Calculated properties

## orthorhombic Co₂HfO₆Sn in Pmn2₁
r2SCAN+U+rVV10 results
formation energy: -2.2 eV/atom

## BaPb2MgCd4O8 in I4/mmm
r²SCAN results
formation energy: -1.5 eV/atom

## hexagonal NiPW in P6̄2m
r²SCAN results
L*: 73
colour parameter a*: 1
b* value: -2
C*ab: 2

## Zn2GeSiAs4 in I-42m
GGA-PBEsol results
compression modulus: 71 GPa

## zinkosite (O₄SZn), arsenic atom occupying an oxygen lattice site (site 2 of 3), 6.25% As-doped
EV93 results
net spin magnetisation per cell: 1.002 μB
max. atomic spin moment ms: 0.418 μB

## MgₓCr₁₋ₓS (x = 0.938) in Fm3̄m, random substitutional alloy
r²SCAN results
heat of mixing: 12.8 meV/atom
solid-solution interaction parameter W: 0.438 eV per shared site
theoretical density: 2.75 g/cm^3
excess volume relative to Vegard's law: 0.3 %

## tetragonal AsNb₂ in I4/mmm
HISS results
lowest optical phonon frequency at Γ (imaginary shown as negative): 81.92 cm⁻¹

## triclinic Fe₄O₉Ti₂ in P1
r2SCAN+U results
compression modulus: 193 GPa

## ScZrRh2 in P4/mmm, Hf substituting for Sc, 1 in 8
vdW-DF2 results
average DOS within approximately ±0.4 eV of the Fermi level: 0.859 states/eV per atom

## orthorhombic AlO₅ScTi in Pnma
r²SCAN results
theoretical density: 3.63 g/cm^3
energy of cohesion: 6.77 eV/atom

## rhombohedral Ag₂AsBr₆K in R3
r2SCAN+rVV10 shifted to the HSE06 gap results
direct optical absorption onset E_onset at 1 μm⁻¹: 3.16 eV
calculated absorption edge offset above Eg: 0.15 eV
direct optical absorption onset E_onset at 10 μm⁻¹: 3.52 eV
optical absorption coefficient for vertical transitions at a wavelength of 589 nm: 0.00 per μm
ideal solar cell efficiency for a 0.5 μm thick absorber with direct absorption only: 3.0 %

## monoclinic La₄O₉Sr₃ in Cc
r²SCAN results
dE_g/dP: -8.9 meV/GPa
calculated dE_g/d ln V: 0.88 eV
calculated aV (lowest direct gap): 0.66 eV
bulk modulus of elasticity: 98.5 GPa

## orthorhombic BiGaSe₃ in Ama2
r2SCAN+rVV10 results
remark: elastically unstable
elastic stiffness C11: 71.3 GPa
elastic stiffness C12: 14.4 GPa
elastic stiffness C13: 18.0 GPa
elastic stiffness C22: 29.2 GPa
elastic stiffness C23: 12.7 GPa
elastic stiffness C33: 46.4 GPa

## orthorhombic Fr₂S₂Te in Cmc2₁
r2SCAN+rVV10 shifted to the HSE06 gap results
refractive index in the long-wavelength limit: 2.22
ε∞: 4.93
n at 589 nm: 2.49
static electronic birefringence: 0.371
birefringence value (Δn) at λ = 589 nm: 0.583
direct optical absorption onset E_onset at 1 μm⁻¹: 2.18 eV

## monoclinic S₄Se₂Sn₂Zr in C2/m, (001) in-plane biaxial strain of +3%
HLE17 results
calculated minimum direct energy gap: 0.548 eV

## trigonal HI₂N₃Sr₆ in P3̄m1
r2SCAN+rVV10 results
electron effective mass for density of states calculations: 1.9 m_0
effective density of states at the conduction band edge at room temperature: 6.3e+19 cm^-3
energy offset of the second conduction band from the first: 0.02 eV
effective mass (holes): 14 m_0
valence band DOS mass: 25 m_0
valence-band effective DOS at room temperature: 3.2e+21 cm^-3

## rhombohedral Ir₃Ru₃V₂ in R3̄m
GGA-PBEsol results
average DOS within approximately ±0.2 eV of the Fermi level: 0.774 states/eV per atom

## cotunnite-type Cl₂Eu (011), Cl-terminated, with Cl and Eu beneath, from the bulk band edges
r2SCAN+rVV10 results
surface ionization potential (IP): 3.8 eV

## amorphous Fe67Y20B13
r²SCAN results
remark: a learned potential made the glass
harmonic phonon specific heat at 100 K: 0.240 J/(g K)
harmonic phonon specific heat at 150 K: 0.316 J/(g K)
harmonic phonon specific heat at 200 K: 0.358 J/(g K)
harmonic phonon specific heat at 250 K: 0.382 J/(g K)
harmonic phonon specific heat at room temperature: 0.398 J/(g K)
harmonic phonon specific heat at 400 K: 0.416 J/(g K)

## defect pyrochlore NaO₃Sb, evaluated at temperature T = 300 K
r²SCAN results
median mean free path of heat-carrying phonons: 31 nm
median velocity of the phonons responsible for heat conduction: 3.7 km/s
median relaxation time of heat-carrying phonons: 8.8 ps

## Sr2CaWO6 in P21/c
HSE results
calculated bandgap: 4.7 eV
lab value: band gap 3.51 eV (double perovskite, powder, optical gap quoted from earlier work)

## rhombohedral AlBP₂ in R3m, uniaxial [0001] strain of +2%, laterally clamped
r²SCAN results
lowest optical phonon frequency at Γ (imaginary shown as negative): 151.1 cm⁻¹

## MgTeO3 in Pnma, electrons
HSE06+SOC results
Seebeck coefficient at 900 K and a carrier concentration of 1e+18 cm⁻³: -775 μV/K
Seebeck coefficient at 900 K and a carrier concentration of 1e+19 cm⁻³: -576 μV/K
Seebeck coefficient at 900 K and a carrier concentration of 1e+20 cm⁻³: -378 μV/K
Seebeck coefficient at 900 K and a carrier concentration of 1e+21 cm⁻³: -182 μV/K

## cubic BiCoSe in P2₁3, vacant bismuth site
r2SCAN with HSE06 band edges results
ε(2+/3+) − Ev: 0.22 eV
Ec − ε(2+/3+): 0.60 eV